DFT results

ZnCs4P2 [R-3m] by r²SCAN+rVV10 => EFG Vzz (Zn) -17.3 ×10²¹ V/m², quadrupole asymmetry parameter for zinc 0.00, magnitude of e²qQ/h at the Zn site 51.0 MHz, maximum zinc nuclear quadrupole resonance (NQR) frequency 15.3 MHz, EFG Vzz (P) 1.71 ×10²¹ V/m², quadrupole asymmetry parameter for phosphorus 0.00
Hf3CN2 [Immm] by r2SCAN => incompressibility 269 GPa
FeMn2 [I4/mmm] by r2SCAN => shear modulus 40.9 GPa, Young's modulus 108 GPa, transverse contraction ratio 0.32, density 7.06 g cm⁻³, bulk modulus B 98.2 GPa, A^U 26
Al2GaCu3Se6 [C2] by r2SCAN (remark: signs depend on the cell's orientation) => electro-optic tensor element r41 0.17 pm/V, electro-optic tensor element r22 0.12 pm/V
Pd4Ba8TeS3 [C2/m] by PBEsol => atomic volume 33.5 A^3/atom
CaMgAgGa2 [I-4m2] by r2SCAN => absorption cross section per unit volume of a small sphere in water from 400 to 700 nm 26 μm²/μm³, absorption cross section per unit volume of a small sphere in water from 700 to 1350 nm 6.4 μm²/μm³
CuAg [P4/mmm], (110) face, slab thickness = 4.1 Å by EAM (force field) => surface energy σ 1.23 J/m^2
WAlLaO6 [P312] by r2SCAN => electron polaron coupling constant α 3.65, e⁻ polaron binding energy 245 meV, effective mass of the electron polaron 3.1 m_e, mean longitudinal optical phonon energy 64 meV
Ta6HfTeO20 [P-4m2] by G0W0@r²SCAN => G0W0 onset of fast impact ionisation for electrons 10.5 eV, G0W0 onset energy for rapid impact ionization by hot holes 6.6 eV, electron lifetime τ(Ec + 15 eV) from G_0W_0 2.15 fs, theoretical Eg (G0W0, as used in the ionization rates) 2.10 eV
Al3OsU2 [P63/mmc] by r2SCAN => absolute value of the spin moment μS at the U site (SOC included) 2.22 μ_B, net spin moment μS from a spin-orbit calculation 5.35 μB per formula unit
Sn2VF6 [C2/m] by r²SCAN+U+rVV10 => rate of change of the band gap with pressure -80.2 meV/GPa, theoretical V(dE_g/dV) 2.03 eV, d ln M/d ln V 0.02, bulk modulus B 25.3 GPa
W7Ti [P4/mmm] by r2SCAN => atomic volume 15.8 A^3/atom
monoclinic hafnia, (Si_Hf + C_O) complex by HSE06 => binding energy Eb (Fermi energy at mid-gap, positive if bound) 3.22 eV, binding energy Eb (neutral pair from neutral constituents, positive if bound) 2.19 eV
ZnRu2Y2 [Immm] by PBEsol => minimum optical phonon frequency ω_min at the Γ point (imaginary modes negative) 113.4 1/cm
CsGaUO10P2 [P-1] by r2SCAN => hole polaron coupling constant (Froehlich alpha) 13.5, mean longitudinal optical phonon energy 42 meV
PdCs3Cl7 [P4/mbm] by r²SCAN+rVV10 => electron DOS mass mde 12 m_e, Nc at room temperature 1e+21 cm⁻³, ΔE to next CB 0.00 eV, hole effective mass mp* 4.0 m_e, hole DOS effective mass 18 m_e, valence-band effective DOS at room temperature 1.9e+21 cm⁻³
AlZrAg2 [Fm-3m] by r2SCAN => Ag 4d orbital occupancy per atom 9.7, centre of gravity of the occupied Ag 4d states with respect to the Fermi energy -5.93 eV, Zr 4d orbital occupancy per atom 3.2, centre of gravity of the occupied Zr 4d states with respect to the Fermi energy -2.65 eV, Al 3p orbital occupancy per atom 2.8, centre of gravity of the occupied Al 3p states with respect to the Fermi energy -3.28 eV
chalcopyrite TlAgSe2, under biaxial strain of -1.5% in the (100) plane by PET-OMAD-S (machine-learned potential) => atomic volume 28.1 A^3/atom; vs experimental value: unstrained TlAgSe2 (P-31m): volume 28.01 Å³/atom (diffraction)
YSeCl [Pmmn] by an estimate of Ce³⁺'s light (r²SCAN+U ΔSCF and a learned potential's force constants) => estimated Ce³⁺ Stokes shift 0.33 eV, estimated FWHM of each of the two Ce³⁺ emission bands at room temperature 221 meV
alpha-magnesium pyrovanadate, Va_Mg, 4e site at (0.31, 0.11, 0.18), most favorable growth conditions for the defect by r²SCAN with HSE06 band edges => formation energy for EF in the middle of the band gap 2.66 eV
Al6Ga2Mn [P-62m], [0001] axis strained by +2%, remaining dimensions unchanged by r2SCAN => energy relative to the unstrained structure 2.598 meV atom⁻¹, σ_uniaxial (tensile > 0) 2.584 GPa
CdCu2SiTeSe3 [Cm], (11-1) face, terminated by half a layer of Cd, with Se beneath, from the bulk band edges by HSE06 => valence band maximum below the vacuum level 5.53 eV
PbBa [Cmcm] by r2SCAN => intraband plasma frequency 2.14 eV, root mean square (RMS) electron velocity on the Fermi surface 5.19 ×10⁵ m/s, product of resistivity and mean free path 61.1 ×10⁻¹⁶ Ω m², ωp,min 1.06 eV, plasma frequency along the direction where it is highest 2.77 eV, resistivity–mean free path product along the best axis 39.4 ×10⁻¹⁶ Ω m²
vanadium(III) oxide chloride, atomically thin sheet, both in-plane lattice constants changed by +1.2% by LDA => magnetic moment per atom 0.66 μB per atom
(TixV1−x)2GeC (x = 0.75) [P63/mmc], randomly substituted solid solution by r2SCAN => formation energy -0.79 eV/atom
Ba3CuGa4 [Pmmn] by r2SCAN => Fermi-level density of states 0.36 per eV per atom
non-crystalline zinc hafnium tin oxide (Zn0.74Hf0.15Sn0.11O1.26) by r²SCAN+rVV10 (remark: a learned potential made the glass) => Cahill-Pohl minimum thermal conductivity at room temperature 0.94 W/mK, κ_min (Cahill-Pohl, high-T limit) 1.1 W/mK, speed of sound (longitudinal) 5.04 km s⁻¹, transverse sound speed cT 2.49 km s⁻¹
ZnSnP2 [P-4m2] by r2SCAN => E above hull 0.0 meV atom⁻¹, cohesion energy 3.15 eV/atom, density 4.52 g cm⁻³, formation enthalpy with spin-orbit coupling -0.270 eV/atom; vs experimental value: ZnSnP2 (I-42d): formation enthalpy -86.6 kJ/mol; ZnSnP2 (chalcopyrite, I-42d): density 4.53 g/cm³ (from lattice constants)
InY2La [P4/mmm] by r2SCAN => unscreened Drude plasma energy 3.45 eV, minimum unscreened plasma energy over polarizations 2.05 eV, energy of the lowest plasmon mode 11.99 eV, solar energy absorption of an opaque layer 43 %, T_lum (film thickness 10 nm) 23 %, hyperbolic window width 0.00 eV
IrCaKH6 [F-43m] by HSE06 => theoretical lowest direct bandgap 4.604 eV, Hill shear modulus 21.32 GPa, polycrystalline Young's modulus (Hill) 54.38 GPa, C11 74.56 GPa, C12 23.27 GPa, C44 18.84 GPa
VNaRb2I6 [C2/m] by r²SCAN+U+rVV10 => closest V–I contact distance 2.78 Å, closest Na–I contact distance 3.07 Å, closest Rb–I contact distance 3.67 Å
Y2BiCl [P63/mmc], (0001) surface by r2SCAN => valence band maximum below the vacuum level 3.11 eV